Calculated properties

Calculations on a neutral vacancy on the Sr sublattice (V_Sr) in rhombohedral Ta3SrO6 in R3m, no. 160 (supercell of 50 atoms) with GGA-PBEsol yield an electronic DOS in a window of about ±0.4 eV centered on the Fermi energy of 0.426 states/eV per atom. With GGA-PBEsol, we obtain for tetragonal W5MoNb4Ta2 in I4/mmm, no. 139 an electronic DOS in a window of about ±0.4 eV centered on the Fermi energy of 0.716 states/eV per atom, a highest Gamma-point phonon wavenumber of the calculated cell of 249.7 cm-1 and an enthalpy of mixing ΔH_mix from the P4/mmm end members TaNb2Mo3 and TaNb2W3 of 0.433 meV atom⁻¹. With HSE, we obtain for Cu2GeS3 in P31m an electronic DOS in a window of about ±0.4 eV centered on the Fermi energy of 0.142 states/eV per atom. Calculations on a neutral vacancy on the S sublattice (V_S) (site 8 of 10) in trigonal NbSn3TiS10 in P3m1, no. 156 (supercell of 45 atoms) with LDA yield an electronic DOS in a window of about ±0.4 eV centered on the Fermi energy of 0.312 states/eV per atom. With GGA-PBEsol, we obtain for I-site Se (Se_I) in hexagonal Sn3La5I in P63/mcm, no. 193 (sublattice concentration 1/4) an electronic DOS in a window of about ±0.4 eV centered on the Fermi energy of 0.859 states/eV per atom. With GGA-PBEsol, we obtain for B35 iron germanide an electronic DOS in a window of about ±0.4 eV centered on the Fermi energy of 0.861 states/eV per atom, a near-EF spin polarization of -55.13 % and a highest spin magnetic moment among all atomic sites of 1.328 μ_B. In experiments on it, the ordered moment is 1.7 μB (for Fe, roughly). With HISS, we obtain for Pd-site Hf (Hf_Pd) in B20 AlPd (sublattice concentration 1/16) an electronic DOS in a window of about ±0.4 eV centered on the Fermi energy of 0.172 states/eV per atom. With SG4, we obtain for a neutral vacancy on the Pd sublattice (V_Pd) in orthorhombic PdMg4Ba in Pmma, no. 51 (supercell of 24 atoms) an electronic DOS in a window of about ±0.4 eV centered on the Fermi energy of 0.626 states/eV per atom. Calculations on NiPdAu2Sn8 in I4/mmm with MS-B86bl yield an electronic DOS in a window of about ±0.4 eV centered on the Fermi energy of 0.427 states/eV per atom and an enthalpy of mixing ΔH_mix from the P4/mmm end members PdAuSn4 and NiAuSn4 of -0.512 meV atom⁻¹. With r2SCAN+rVV10, we obtain for WF5 in C2/c (+2.4% biaxial strain in the (001) plane) an electronic DOS in a window of about ±0.4 eV centered on the Fermi energy of 0.543 states/eV per atom, an E_strained − E_unstrained of 1.713 meV atom⁻¹ and a mean biaxial stress (tension positive) of 0.799 GPa. With optB86b-vdW, we obtain for tetragonal Pd2NiMg3 in P4/mmm, no. 123 an electronic DOS in a window of about ±0.4 eV centered on the Fermi energy of 0.376 states/eV per atom. Calculations on orthorhombic Ga3Cu12Ge in Fmm2, no. 42 with MS1 yield an electronic DOS in a window of about ±0.4 eV centered on the Fermi energy of 0.296 states/eV per atom. With HSE, we obtain for triclinic NiNb2S4 in P-1, no. 2 an electronic DOS in a window of about ±0.4 eV centered on the Fermi energy of 0.445 states/eV per atom. With r2SCAN+SOC, we obtain for tetragonal Ta3C2 in P4/mbm, no. 127 an electronic DOS in a window of about ±0.4 eV centered on the Fermi energy of 0.382 states/eV per atom. With HSE, we obtain for Sn-site Pb (Pb_Sn) in Cu3Au-type SnPt3 (sublattice concentration 1/8) an electronic DOS in a window of about ±0.4 eV centered on the Fermi energy of 0.241 states/eV per atom. With HSE, we obtain for a neutral Ti-on-Ru antisite (Ti_Ru) (site 2 of 2) in monoclinic Ru3TiO8 in P2/m, no. 10 (supercell of 48 atoms) an electronic DOS in a window of about ±0.4 eV centered on the Fermi energy of 0.258 states/eV per atom. Calculations on S substituting for Cl in Fr2TaCl6 in Fm-3m (1 in 24) with GGA-PBEsol yield an electronic DOS in a window of about ±0.4 eV centered on the Fermi energy of 0.699 states/eV per atom. With LDA+SOC, we obtain for cubic Ga4Mn in Im-3m, no. 229 (at p = 8 GPa) an electronic DOS in a window of about ±0.4 eV centered on the Fermi energy of 0.508 states/eV per atom, a highest spin magnetic moment among all atomic sites of 0.684 μ_B and a maximum absolute local orbital moment of 0.003 μ_B. In experiments on Ga4Mn (Im-3m), the ordered moment is 0.8 μB (for Mn, at 1.5 K, by neutron powder diffraction, on a polycrystal). Calculations on Ga-site Sn (Sn_Ga) (14-fold site) in cubic Ga3RuSc in Pm-3m, no. 221 (sublattice concentration 1/18) with r2SCAN+D3(BJ)-ATM yield an electronic DOS in a window of about ±0.4 eV centered on the Fermi energy of 0.325 states/eV per atom. With optB88-vdW, we obtain for tetragonal FeIr2Zr in P4/mmm, no. 123 an electronic DOS in a window of about ±0.4 eV centered on the Fermi energy of 1.023 states/eV per atom, a near-EF spin polarization of -29.22 % and a highest spin magnetic moment among all atomic sites of 1.705 μ_B. Calculations on a neutral Zn-on-Ga antisite (site 1 of 3) in Ca2Cu3ZnGa4 in P-4m2 (30-atom cell) with HSE yield an electronic DOS in a window of about ±0.4 eV centered on the Fermi energy of 0.334 states/eV per atom. With LDA, we obtain for Ge-site Bi (Bi_Ge) (5-fold site) in tetragonal Ni2ZrGe3 in I4/mmm, no. 139 (sublattice concentration 1/12) an electronic DOS in a window of about ±0.4 eV centered on the Fermi energy of 0.442 states/eV per atom. With GGA-PBEsol, we obtain for Bi-site Sb (Sb_Bi) (next to 6 Hf) in trigonal ordered Hf1.5Ti0.5BiP in P3m1, no. 156 (sublattice concentration 1/8) an electronic DOS in a window of about ±0.4 eV centered on the Fermi energy of 0.350 states/eV per atom. With r²SCAN, we obtain for a neutral Ti-on-La antisite (Ti_La) in tetragonal TiLaSb2 in P4/nmm, no. 129 (supercell of 32 atoms) an electronic DOS in a window of about ±0.4 eV centered on the Fermi energy of 0.725 states/eV per atom.